Zr4CN (Imma) by r2SCAN -> volume 16.8 Å³ per atom
ZnAuNi (P4mm) by vdW-DF-cx -> density 13.13 g/cm³, energy above competing phases 33 meV/atom, states at Fermi level 0.40 per eV per atom
ZnAg6Sr2 (P-3m1) by r2SCAN -> resistivity times mean free path along worst axis 24.9 ×10⁻¹⁶ Ω m²
AgC2N3 (Cmcm) by r2SCAN+D3(BJ) -> volume 13.6 Å³ per atom [lab value: AgC2N3 (Pnma): volume = 14.53 Å³/atom (diffraction)]